Computed values

| Formula | Symmetry | Case | Theory | Remark | Result | experimental value |
|---|---|---|---|---|---|---|
| tetragonal Th4N4BrF3 | I4mm | - | PET-MAD-S 1.6 (machine-learned potential) | without LO-TO splitting | maximum zone-center phonon frequency (no LO-TO splitting) 701 cm⁻¹ | - |
| hexagonal AlMgY | P-62m | holes in the valence band | HSE06+SOC | - | Seebeck coefficient (1e+18 cm⁻³ doping, 300 K) -10 μV/K; Seebeck coefficient (1e+19 cm⁻³ doping, 300 K) -10 μV/K; Seebeck coefficient (1e+20 cm⁻³ doping, 300 K) -10 μV/K; Seebeck coefficient (1e+21 cm⁻³ doping, 300 K) 9 μV/K | - |
| rhombohedral Mg2BaLi2Si2 | R-3m | - | r2SCAN+SOC | The undoped crystal's own electrons and holes change the coefficient by 10 μV/K or more up to 10²⁰ per cm³ at 300 K, up to 10²⁰ at 600 K and up to 10²⁰ at 900 K, and the second set's often at heavier doping and lower temperature too. Those values, of which some even have their sign reversed, hang on the overlap, and on giving electrons and holes the same relaxation time. r2SCAN can close a real gap. HSE06 gives these bands no gap | undoped electrical conductivity over relaxation time at 300 K 9.7 ×10¹⁸ per Ω m s; undoped electrical conductivity over relaxation time at 600 K 14 ×10¹⁸ per Ω m s; undoped electrical conductivity over relaxation time at 900 K 20 ×10¹⁸ per Ω m s | - |
| Mg3TeSe2 | Cc | - | phonons at Γ and the response to a field (r2SCAN+rVV10) | - | low-frequency dielectric constant used as input to AMSET 6.9; effective POP energy 40 meV | - |
| rhombohedral U3CdNa4N8 | R-3m | antisite Na on the Cd sublattice (NaCd) | DFT-HSE06 | - | (−/0) thermodynamic transition level above the valence band edge 0.04 eV; (−/0) thermodynamic transition level below the conduction band edge 2.23 eV | - |
| monoclinic IrNb2Te6 | C2/m | - | r2SCAN+rVV10 | - | density of states at the Fermi level with spin-orbit coupling 0.48 per eV per atom | - |
| Ag2Pd(SO4)2 | P-1 | (001) surface, ending in O over AgO, from the bulk band edges | DFT-HSE06 | - | E_vac − E_CBM 4.20 eV | - |
| monoclinic NiNa2KO2 | P21/c | - | DFT-HSE06 | - | largest magnitude of the magnetisation integrated over one Ni-centred atomic sphere 0.91 μB | - |
| BeGa2S4 | I-42m | - | DFT-r2SCAN | - | ΔEf -0.94 eV atom⁻¹ | - |
| monoclinic AgLiF4 | C2/m | - | DFT-HSE06 | - | calculated smallest direct gap 3.21 eV; calculated band gap in the presence of spin-orbit coupling 2.91 eV | - |
| orthorhombic NbInF5 | Imma | - | r2SCAN+rVV10 | - | E_above_hull 88 meV atom⁻¹; E_coh 4.81 eV atom⁻¹; ρ 4.01 g/cm3 | - |
| Immm Nb3B4(001) grown on F-43m GaP(110) | - | - | r2SCAN+rVV10 | this method failed a lab check: work of separation | ideal work of separation 3.02 J m-2 | - |
| cubic Be5Co | F-43m | - | DFT-r2SCAN | - | modulus of rigidity 146 GPa; elastic modulus (E) 332 GPa; Poisson ratio 0.14; ρ 3.61 g/cm3; bulk modulus B 154 GPa; universal elastic anisotropy (AU) 0.02 | Be5Co (phase not stated): density = 3.446 g/cm³ (X-ray density) |
| trigonal Rb2W3O12Te | P31c | temp. 300 K | DFT-r2SCAN | - | median mean free path Λ of thermal energy carriers 5.4 nm; thermal-conductivity-weighted median phonon group velocity 1.8 km/s; median relaxation time τ of the heat carriers 3.3 ps | - |
| rhombohedral LiAg4I5 | R-3m | - | DFT-r2SCAN | - | wavenumber of the lowest-lying optical phonon at the Brillouin zone centre (negative if imaginary) 22.57 cm⁻¹; one-third of the trace of the high-frequency dielectric tensor 5.774; direction-averaged n(0) 2.403 | - |
| trigonal HfScN | P3m1 | - | DFT-r2SCAN | - | K0 139 GPa | - |
| rhombohedral Sn4MgSe5 | R-3m | - | DFT-r2SCAN | - | V/N 26.1 Å³ per atom | - |
| monoclinic EuKGeS4 | P21 | - | r2SCANh | - | calculated smallest direct gap 0.59 eV | band gap = 1.71 eV |
| triclinic Au2Pd3V2 | P-1 | - | DFT-r2SCAN | - | mean Bader atomic volume of vanadium 11.4 Å3; mean Bader atomic volume of palladium 16.4 Å3; mean Bader atomic volume of gold 17.9 Å3 | - |
| F-43m NbRuSb(100) on I4/mmm Ca4As2O(001) | - | - | r2SCAN+rVV10 with HSE06 band edges | - | valence band offset (NbRuSb relative to Ca4As2O) 1.03 eV; conduction band offset (NbRuSb relative to Ca4As2O) 0.16 eV | - |
| scrutinyite (PbO2) | - | (1 1 0) surface | r2SCAN+rVV10 | - | γ_surf 1.13 J m-2 | - |
| TlAlTe2 | C2/m | - | r2SCAN+rVV10 | - | electron DOS mass mde 0.38 m0; electron effective density of states (Nc) at 300 K 5.8e+18 cm^-3; gap to the next-higher conduction band 0.78 eV; effective mass (holes) 0.75 m0; valence-band density-of-states effective mass 0.89 m0; effective density of states in the valence band at 300 K 2.1e+19 cm^-3 | - |
| cubic MnN | F-43m | - | r2SCAN+SOC | - | orbital magnetic moment of nitrogen with spins along [110] -0.001 μB | - |
| rhombohedral Cu3LaS3 (2-1-13) | R-3 | - | r2SCAN+rVV10 | - | VBM depth below vacuum 4.01 eV | - |
| Si2O3Cl2 | R-3 | - | r2SCAN+rVV10 | - | occupation n_3p per Si atom 1.0; occupied Si 3p band center relative to the valence band maximum -4.38 eV; occupation n_2p per O atom 5.2; occupied O 2p band center relative to the valence band maximum -3.12 eV; occupation n_3p per Cl atom 5.3; occupied Cl 3p band center relative to the valence band maximum -1.24 eV | - |
| monoclinic Al3CuIrMo | P2/m | - | SevenNet-0 (machine-learned potential) | - | ΔEf -0.34 eV atom⁻¹ | - |
| orthorhombic Ni3Ta2S8 | Pbam | Mn dopant on a Ni site (MnNi), 4g (0.15, 0.27, 0) | r2SCAN with HSE06 band edges | - | ZPL (h⁺ capture at q = 0) 0.56 eV | - |
| tetragonal Ti8N5 (1 0 1) | P-4m2 | top layer 2 Ti, then Ti2N2 | DFT-r2SCAN | - | work function Φ 2.95 eV | - |
| C12H14N2O3S | P-1 | - | r2SCAN+rVV10 shifted to the HSE06 gap | - | n(0) 1.73; electronic contribution to the dielectric constant 3.01; refractive index at 589 nm 1.77; birefringence in the long-wavelength limit 0.309; birefringence at 589 nm 0.359; Abbe number Vd 24 | - |
| hexagonal Rh9La2B6 | P6/mmm | - | DFT-r2SCAN | - | lanthanum 5d density of states at the Fermi energy per eV per lanthanum atom 0.28; lanthanum 4f density of states at the Fermi energy per eV per lanthanum atom 0.035; rhodium 4d density of states at the Fermi energy per eV per rhodium atom 0.20; boron 2p density of states at the Fermi energy per eV per boron atom 0.14 | - |
| HP2-SiS2 | P21/c | As on Si's site, site 4e at 0.2 0.13 0.66 | r2SCAN with HSE06 band edges | - | unpaired-electron count n_unp at a net charge of +1 0.00; unpaired-electron count n_unp at a net charge of 0 1; unpaired-electron count n_unp at a net charge of -1 0.00 | - |
| triclinic Al3GaO6 | P-1 | Mg dopant on an Al site (MgAl), 2i position, fractional coordinates 0.32, 0.08, 0.68 | DFT-HSE06 | further charges may be stable | PL FWHM (300 K, electron capture, initial charge 0) 0.76 eV | - |